La2Ga4O9 [Pbam] by r2SCAN -> stiffness coefficient c44 39.0 GPa, stiffness coefficient c55 44.4 GPa, stiffness coefficient c66 78.0 GPa
ordered Hf₀.₅Zr₀.₅Au [P4mm, tetragonal] by r2SCAN -> stiffness coefficient c11 196 GPa, stiffness coefficient c12 118 GPa, stiffness coefficient c13 115 GPa, stiffness coefficient c33 213 GPa, stiffness coefficient c44 79.7 GPa, stiffness coefficient c66 92.7 GPa
EuSi₂O₂N₂ [P1, triclinic] by r2SCAN -> stiffness coefficient c44 38.2 GPa, stiffness coefficient c55 98.3 GPa, stiffness coefficient c66 63.5 GPa, stiffness coefficient c14 1.3 GPa, stiffness coefficient c15 -25.1 GPa, stiffness coefficient c16 4.7 GPa
BaPb2(CO3)2F2 [R-3m] by r²SCAN+rVV10 -> stiffness coefficient c11 128 GPa, stiffness coefficient c12 66.3 GPa, stiffness coefficient c13 33.8 GPa, stiffness coefficient c33 64.8 GPa, stiffness coefficient c44 24.5 GPa, stiffness coefficient c14 -3.3 GPa
CaMg2Rh [Pnma] by r2SCAN -> stiffness coefficient c11 94.0 GPa, stiffness coefficient c12 49.0 GPa, stiffness coefficient c13 35.9 GPa, stiffness coefficient c22 81.6 GPa, stiffness coefficient c23 45.0 GPa, stiffness coefficient c33 78.1 GPa
BaPtF [R3̄m, rhombohedral] by r2SCAN -> stiffness coefficient c11 141 GPa, stiffness coefficient c12 82.5 GPa, stiffness coefficient c13 35.8 GPa, stiffness coefficient c33 114 GPa, stiffness coefficient c44 21.7 GPa, stiffness coefficient c14 3.0 GPa
MnMo2O8 [P-1] by r²SCAN+U+rVV10 -> stiffness coefficient c44 24.6 GPa, stiffness coefficient c55 18.2 GPa, stiffness coefficient c66 76.1 GPa, stiffness coefficient c14 1.3 GPa, stiffness coefficient c15 1.1 GPa, stiffness coefficient c16 -19.4 GPa
LaMoO4F [C2/m] by r2SCAN -> stiffness coefficient c11 95.0 GPa, stiffness coefficient c12 29.4 GPa, stiffness coefficient c13 61.2 GPa, stiffness coefficient c22 133 GPa, stiffness coefficient c23 26.7 GPa, stiffness coefficient c33 112 GPa
V4O5F7 [P1] by r²SCAN+U -> stiffness coefficient c44 52.0 GPa, stiffness coefficient c55 77.8 GPa, stiffness coefficient c66 46.4 GPa, stiffness coefficient c14 31.4 GPa, stiffness coefficient c15 -1.4 GPa, stiffness coefficient c16 -2.1 GPa
CaLa3Y3 [P-1] by r2SCAN -> stiffness coefficient c44 22.0 GPa, stiffness coefficient c55 16.6 GPa, stiffness coefficient c66 16.3 GPa, stiffness coefficient c14 4.6 GPa, stiffness coefficient c15 0.5 GPa, stiffness coefficient c16 0.2 GPa
BiGaO3 [Pmc21] by r2SCAN -> stiffness coefficient c44 48.4 GPa, stiffness coefficient c55 59.4 GPa, stiffness coefficient c66 84.7 GPa
Ba₂InAsO [P2₁/m, monoclinic] by r²SCAN+rVV10 -> stiffness coefficient c44 30.7 GPa, stiffness coefficient c55 15.7 GPa, stiffness coefficient c66 26.2 GPa, stiffness coefficient c15 -4.6 GPa, stiffness coefficient c25 6.6 GPa, stiffness coefficient c35 1.0 GPa
Ta₂MoFe [Fm3̄m, cubic] by r2SCAN -> stiffness coefficient c11 407 GPa, stiffness coefficient c12 127 GPa, stiffness coefficient c44 90.1 GPa
Pd₂CuAu₃In₃ [P6̄2m, hexagonal] by r2SCAN -> stiffness coefficient c11 157 GPa, stiffness coefficient c12 135 GPa, stiffness coefficient c13 103 GPa, stiffness coefficient c33 136 GPa, stiffness coefficient c44 19.4 GPa
rutile MnF₂ [P4₂/mnm, tetragonal] by r²SCAN+U -> stiffness coefficient c11 106 GPa, stiffness coefficient c12 86.5 GPa, stiffness coefficient c13 76.2 GPa, stiffness coefficient c33 168 GPa, stiffness coefficient c44 29.3 GPa, stiffness coefficient c66 72.4 GPa; vs lab value: C11 102.4 GPa (rutile, single crystal, 300 K, ultrasonic velocity), C12 82 GPa (single crystal, 200 K, ultrasonic velocity), C13 70.9 GPa (295 K, average of earlier room-temperature measurements), C33 169.1 GPa (single crystal, 200 K, ultrasonic velocity), C44 32.01 GPa (single crystal, 200 K, ultrasonic velocity), C66 69.4 GPa (rutile, single crystal, resonance frequency)
Y₃ZrAl₈ [P3m1, trigonal] by r2SCAN -> stiffness coefficient c11 198 GPa, stiffness coefficient c12 40.0 GPa, stiffness coefficient c13 48.0 GPa, stiffness coefficient c33 165 GPa, stiffness coefficient c44 77.4 GPa, stiffness coefficient c14 0.5 GPa
kesterite Ag₂ZnGeSe₄ by r2SCAN -> stiffness coefficient c11 73.5 GPa, stiffness coefficient c12 49.5 GPa, stiffness coefficient c13 48.2 GPa, stiffness coefficient c33 63.0 GPa, stiffness coefficient c44 18.4 GPa, stiffness coefficient c66 25.3 GPa
Ba₆AgN₂ [C2/m, monoclinic] by r²SCAN+rVV10 -> stiffness coefficient c44 11.5 GPa, stiffness coefficient c55 7.4 GPa, stiffness coefficient c66 11.7 GPa, stiffness coefficient c15 -3.6 GPa, stiffness coefficient c25 -4.7 GPa, stiffness coefficient c35 -5.2 GPa
YMg₃Rh₈ [R3m, rhombohedral] by r2SCAN -> stiffness coefficient c11 266 GPa, stiffness coefficient c12 124 GPa, stiffness coefficient c13 110 GPa, stiffness coefficient c33 273 GPa, stiffness coefficient c44 58.8 GPa, stiffness coefficient c14 -18.0 GPa
NH₄FeBP₂O₈(OH) [P2₁/c, monoclinic] by r²SCAN+U -> stiffness coefficient c11 108 GPa, stiffness coefficient c12 22.0 GPa, stiffness coefficient c13 41.6 GPa, stiffness coefficient c22 62.1 GPa, stiffness coefficient c23 31.7 GPa, stiffness coefficient c33 137 GPa
AgCuMgF6 [P-31c] by r2SCAN -> stiffness coefficient c11 120 GPa, stiffness coefficient c12 70.7 GPa, stiffness coefficient c13 50.0 GPa, stiffness coefficient c33 65.7 GPa, stiffness coefficient c44 18.0 GPa, stiffness coefficient c15 4.5 GPa
Mg3Ag8 [C2/m] by r2SCAN -> stiffness coefficient c46 -0.5 GPa
ordered Mg₀.₈Zn₀.₂Pt [P4/mmm, tetragonal] by r2SCAN -> stiffness coefficient c11 258 GPa, stiffness coefficient c12 74.3 GPa, stiffness coefficient c13 121 GPa, stiffness coefficient c33 182 GPa, stiffness coefficient c44 87.9 GPa, stiffness coefficient c66 64.8 GPa
Ti₄IrS₈ [C2/m, monoclinic] by r2SCAN -> stiffness coefficient c46 -7.3 GPa
Mg3Fe4V6O24 [P-1] by r²SCAN+U -> stiffness coefficient c44 45.7 GPa, stiffness coefficient c55 43.0 GPa, stiffness coefficient c66 43.8 GPa, stiffness coefficient c14 -7.7 GPa, stiffness coefficient c15 -14.4 GPa, stiffness coefficient c16 0.4 GPa
Mg₃PtAg [Cmcm, orthorhombic] by r2SCAN -> stiffness coefficient c11 155 GPa, stiffness coefficient c12 67.6 GPa, stiffness coefficient c13 26.9 GPa, stiffness coefficient c22 62.8 GPa, stiffness coefficient c23 67.3 GPa, stiffness coefficient c33 157 GPa
Fe₄Co₄Ni₅ [I4/m, tetragonal] by r2SCAN -> stiffness coefficient c16 -23.0 GPa
CrCuAl [P4/nmm, tetragonal] by r2SCAN -> stiffness coefficient c11 175 GPa, stiffness coefficient c12 77.3 GPa, stiffness coefficient c13 72.3 GPa, stiffness coefficient c33 186 GPa, stiffness coefficient c44 111 GPa, stiffness coefficient c66 128 GPa
rock-salt TlI by r²SCAN+rVV10 -> stiffness coefficient c11 48.6 GPa, stiffness coefficient c12 3.4 GPa, stiffness coefficient c44 2.1 GPa
MgCdSe2 [Pc] by r²SCAN+rVV10 -> stiffness coefficient c11 71.9 GPa, stiffness coefficient c12 26.0 GPa, stiffness coefficient c13 33.6 GPa, stiffness coefficient c22 61.4 GPa, stiffness coefficient c23 41.3 GPa, stiffness coefficient c33 94.7 GPa
PdZn₂Al₆ [Immm, orthorhombic] by r2SCAN -> stiffness coefficient c11 153 GPa, stiffness coefficient c12 74.2 GPa, stiffness coefficient c13 38.9 GPa, stiffness coefficient c22 141 GPa, stiffness coefficient c23 72.8 GPa, stiffness coefficient c33 174 GPa
La2MgZn3Al4 [P-4m2] by r2SCAN -> stiffness coefficient c11 124 GPa, stiffness coefficient c12 33.9 GPa, stiffness coefficient c13 53.6 GPa, stiffness coefficient c33 105 GPa, stiffness coefficient c44 63.2 GPa, stiffness coefficient c66 52.6 GPa